DFT results

## layered LiCoO2 in R-3m, +0.75% biaxial strain in the (0001) plane
PET-OMAD-S (machine-learned potential) results
atomic volume: 8 Å3/atom
experiment: unstrained LiCoO2 (R-3m): volume = 8.06 Å³/atom (diffraction)

## Nb2Ta in I4/mmm, #139
linear response in PBEsol results
electron-phonon coupling constant λ: 1.11

## rock-salt NbC in Fm-3m, (001) surface, 6.7 Å film
DFT (PBEsol) results
electronic density of states near the Fermi level (within about 0.2 eV): 0.395 states/eV per atom

## In2BPAs2 in I-4m2, #119
DFT (PBEsol) results
formation enthalpy: 0.1 eV/atom

## erbium monosilicide (ErSi) in Cmcm, #63
DFT (PBE) results
shear elastic modulus: 67.1 GPa
Young modulus: 163 GPa

## CuPb2TeO6 in I4/m, #87
DFT (PBEsol) results
remark: doubtful: the cell is unstable against strain in DFT
second-order elastic constant C11: 235.3 GPa
second-order elastic constant C12: 106.1 GPa
second-order elastic constant C13: 96.44 GPa
second-order elastic constant C33: 125.8 GPa
second-order elastic constant C44: -24.62 GPa

## zinc aluminum telluride (ZnAl2Te4) in C2/m, #12
r2SCAN meta-GGA results
optical dielectric constant calculated with r2SCAN: 6.81

## W2SSe3 in C2/m, #12, two-dimensional crystal, 1-layer
PBE+D3(BJ) results
cleavage energy: 0.6 J/m2

## L21 InAu2Sc(211) slab
DFT (PBEsol) results
surface energy per unit area: 1.2 J/m2

## Cr2AgOF5 in P4/mbm, #127
r²SCAN+U results
crystallographic density D_x: 4.81 g/cm³
decomposition energy (negative if stable): 97 meV atom⁻¹

## YAgCr2O8 in I-4
r2SCAN meta-GGA results
crystallographic density D_x: 4.94 g/cm³
decomposition energy (negative if stable): 7 meV atom⁻¹
E_coh per atom: 5.16 eV/atom

## Pd2RuTa2 in Immm, #71
DFT (PBE) results
formation enthalpy: -0.4 eV/atom

## LuAsO3 in P2_1/m, #11
HSE06 hybrid DFT results
formation enthalpy: -2.4 eV/atom

## OII-hafnium oxide
r²SCAN, of the electrons alone, at long wavelengths results
index of refraction (n): 2.306
birefringence Δn: 0.029
experiment: HfO2 (phase not stated): refractive index = 1.95 (infrared)

## calcium chloride (CaCl2) in Fm-3m, #225
DFT (PBE) results
Voigt–Reuss–Hill shear modulus: 12.58 GPa
E_Hill: 34.09 GPa
second-order elastic constant C11: 86.94 GPa
second-order elastic constant C12: 15.09 GPa
second-order elastic constant C44: 5.09 GPa

## Cs2PdI5 in P4/mmm
r²SCAN+rVV10 results
crystallographic density D_x: 4.76 g/cm³
decomposition energy (negative if stable): 23 meV atom⁻¹
E_coh per atom: 2.67 eV/atom